When TiFe [Pm-3m] (on the lattice of TiRu) is calculated with LDA (remark: doubtful), the electronic density of states near the Fermi level (within about 0.2 eV) is 0.348 states/eV per atom.

When Nb2AsC MAX phase [P6_3/mmc, hexagonal] is calculated with GGA-PBEsol, the electronic density of states near the Fermi level (within about 0.2 eV) is 0.363 states/eV per atom.

We ran GGA-PBEsol on Al (aluminium) (at 5 GPa) and found that its electronic density of states near the Fermi level (within about 0.2 eV) is 0.376 states/eV per atom, its average Fermi velocity is 14.71 10⁵ m/s, its direction-averaged Drude plasma frequency is 12.40 eV and its mean ρ_0 × λ over crystal directions is 4.991 10⁻¹⁶ Ω m². Measurements on Al (Fm-3m) at ambient pressure find a plasma energy of 15.1 eV (Drude plasma energy) and a product of resistivity and mean free path of 7.6 10⁻¹⁶ Ω m² (single crystal, by Fuchs' model, residual resistivity against thickness).

We ran GGA-PBE on trigonal AgCuAl [P3m1, trigonal] and found that its electronic density of states near the Fermi level (within about 0.2 eV) is 0.301 states/eV per atom and its average Fermi velocity is 9.273 10⁵ m/s.

We ran GGA-PBE on cubic Si3NbN4 [Pm-3m, cubic] and found that its electronic density of states near the Fermi level (within about 0.2 eV) is 0.439 states/eV per atom.

We ran WC on trigonal PdAuInSb [P3m1, trigonal] and found that its electronic density of states near the Fermi level (within about 0.2 eV) is 0.355 states/eV per atom and its average Fermi velocity is 8.441 10⁵ m/s.

We ran GGA-PBEsol on cubic Ta2WOs [Fm-3m, cubic] and found that its electronic density of states near the Fermi level (within about 0.2 eV) is 0.273 states/eV per atom and its average Fermi velocity is 4.884 10⁵ m/s.

When HfCo2Si2 [I4/mmm] is calculated with LDA, the electronic density of states near the Fermi level (within about 0.2 eV) is 0.485 states/eV per atom.

When alpha-hafnium metal is calculated with GGA-PBE, the electronic density of states near the Fermi level (within about 0.2 eV) is 0.794 states/eV per atom and the average Fermi velocity is 3.989 10⁵ m/s.

When orthorhombic ZrFePd [Imma, orthorhombic] is calculated with revPBE, the electronic density of states near the Fermi level (within about 0.2 eV) is 1.081 states/eV per atom, the spin polarization near the Fermi level is -39.80 % and the largest local spin magnetic moment μ_spin is 2.337 μB.

When cubic PtCu3 [Pm-3m, cubic] (-0.75% biaxial strain in the (111) plane) is calculated with r²SCAN, the electronic density of states near the Fermi level (within about 0.2 eV) is 0.419 states/eV per atom, the average Fermi velocity is 5.669 10⁵ m/s, the direction-averaged Drude plasma frequency is 6.840 eV, the in-plane Drude plasma frequency is 6.944 eV, the ω_p ∥ c is 6.627 eV and the mean ρ_0 × λ over crystal directions is 8.817 10⁻¹⁶ Ω m².

When alpha-elemental tin (at 2 GPa) is calculated with PBE+D3(BJ), the electronic density of states near the Fermi level (within about 0.2 eV) is 0.043 states/eV per atom.